Calculated properties

PET-OMat-S (machine-learned potential) run on ScCoIr2B2 (Cccm), (010) biaxial strain, ε = -2% (remark: without LO-TO splitting) finished: highest-frequency Γ mode without LO–TO splitting = 842 cm^-1
GGA-PBEsol run on TiZnAl (P63/mmc) (remark: without LO-TO splitting) finished: highest-frequency Γ mode without LO–TO splitting = 356 cm^-1
PET-OMAD-S (machine-learned potential) run on Zr2MoCu (Fm-3m) (remark: without LO-TO splitting) finished: highest-frequency Γ mode without LO–TO splitting = 202 cm^-1
PBE0 run on NdGaO3 (Pnma) (remark: without LO-TO splitting) finished: highest-frequency Γ mode without LO–TO splitting = 700 cm^-1
r²SCAN run on AgZnCr4S8 (F-43m) (remark: without LO-TO splitting) finished: highest-frequency Γ mode without LO–TO splitting = 389 cm^-1
SevenNet-0 (machine-learned potential) run on Lu5In (P4/mmm) (remark: without LO-TO splitting) finished: highest-frequency Γ mode without LO–TO splitting = 103 cm^-1
rVV10 run on Ti2SSeTe2 (Pm), in the Hf2SSeTe2 lattice (remark: without LO-TO splitting) finished: highest-frequency Γ mode without LO–TO splitting = 284 cm^-1
r²SCAN run on CaSbAsO6 (P-31c) (remark: without LO-TO splitting) finished: highest-frequency Γ mode without LO–TO splitting = 731 cm^-1
GGA-PBEsol run on beta-Li3PO4, -3% strain applied along the [100] axis (remark: without LO-TO splitting) finished: highest-frequency Γ mode without LO–TO splitting = 1025 cm^-1 [measured: unstrained Li3PO4 (Pmn21): highest zone-centre phonon 1093 cm⁻¹ (powder, infrared absorption)]
MACE-MPA-0 (machine-learned potential) run on Ba2TlNbO6 (I4/m) (remark: without LO-TO splitting) finished: highest-frequency Γ mode without LO–TO splitting = 689 cm^-1
r²SCAN run on Zn2Al (C2/m), in the Au2Al lattice (remark: without LO-TO splitting) finished: highest-frequency Γ mode without LO–TO splitting = 236 cm^-1
r²SCAN+U run on double perovskite La2CoFeO6 (R-3) (remark: without LO-TO splitting) finished: highest-frequency Γ mode without LO–TO splitting = 676 cm^-1
DFT-LDA run on L12 Pt3Ag (Pm-3m), (001) biaxial strain, ε = +0.8% (remark: without LO-TO splitting) finished: highest-frequency Γ mode without LO–TO splitting = 215 cm^-1
GGA-PBEsol run on ScBiO4 (P2/c) (remark: without LO-TO splitting) finished: highest-frequency Γ mode without LO–TO splitting = 650 cm^-1
rVV10 run on CB4Cl6O (R3m), at 0.5 GPa (remark: without LO-TO splitting) finished: highest-frequency Γ mode without LO–TO splitting = 2110 cm^-1
GGA-PBEsol run on Sc3Se2S (Immm) (remark: without LO-TO splitting) finished: highest-frequency Γ mode without LO–TO splitting = 372 cm^-1
PET-OMat-S (machine-learned potential) run on PtAl (Pm-3m), in the PtCu lattice (remark: without LO-TO splitting) finished: highest-frequency Γ mode without LO–TO splitting = 259 cm^-1
GGA-PBEsol run on MgAg2GeSe4 (I-4), uniaxially strained by +1.6% along [100], zero transverse strain (remark: without LO-TO splitting) finished: highest-frequency Γ mode without LO–TO splitting = 269 cm^-1
MACE-MPA-0 (machine-learned potential) run on Ru3Co2Ga5 (R-3m) (remark: without LO-TO splitting) finished: highest-frequency Γ mode without LO–TO splitting = 223 cm^-1
HSE12 run on Y3LiCu2 (P4/mmm) (remark: without LO-TO splitting) finished: highest-frequency Γ mode without LO–TO splitting = 340 cm^-1
PET-OMat-S (machine-learned potential) run on Zr3SiAs (Cmcm) (remark: without LO-TO splitting) finished: highest-frequency Γ mode without LO–TO splitting = 339 cm^-1
GGA-PBEsol run on Au4AgSn3 (Pmm2), +2% uniaxial strain along [001] (remark: without LO-TO splitting) finished: highest-frequency Γ mode without LO–TO splitting = 177 cm^-1
PET-OMat-S (machine-learned potential) run on Ba2Pt2SnSbGe4 (Amm2) (remark: without LO-TO splitting) finished: highest-frequency Γ mode without LO–TO splitting = 211 cm^-1
r²SCAN run on AcUN3 (Pm-3m) (remark: has imaginary modes; without LO-TO splitting) finished: highest-frequency Γ mode without LO–TO splitting = 537 cm^-1
SOGGA run on D022 Pd3In (remark: without LO-TO splitting) finished: highest-frequency Γ mode without LO–TO splitting = 213 cm^-1
HISS run on TiCu2Al (Fm-3m) (remark: without LO-TO splitting) finished: highest-frequency Γ mode without LO–TO splitting = 300 cm^-1
r²SCAN+U run on MnPtTeO6 (P-31c) (remark: without LO-TO splitting) finished: highest-frequency Γ mode without LO–TO splitting = 676 cm^-1
r²SCAN+rVV10 run on Ba2OSe (Pnma) (remark: without LO-TO splitting) finished: highest-frequency Γ mode without LO–TO splitting = 410 cm^-1
GGA-PBEsol run on TeO2 (Fdd2), +3% biaxial strain in the (001) plane (remark: without LO-TO splitting) finished: highest-frequency Γ mode without LO–TO splitting = 707 cm^-1 [measured: TeO2 (P41212): highest zone-centre phonon 786 cm⁻¹ (at 85 K, by Raman scattering, on a single crystal)]
GGA-PBEsol run on InCu2Sn4 (R-3m) (remark: without LO-TO splitting) finished: highest-frequency Γ mode without LO–TO splitting = 153 cm^-1
GGA-PBEsol run on MgTi2Cr (P4/mmm) (remark: without LO-TO splitting) finished: highest-frequency Γ mode without LO–TO splitting = 295 cm^-1
HSE run on WPt2 (Immm), -2.25% uniaxial strain along [100] (remark: without LO-TO splitting) finished: highest-frequency Γ mode without LO–TO splitting = 193 cm^-1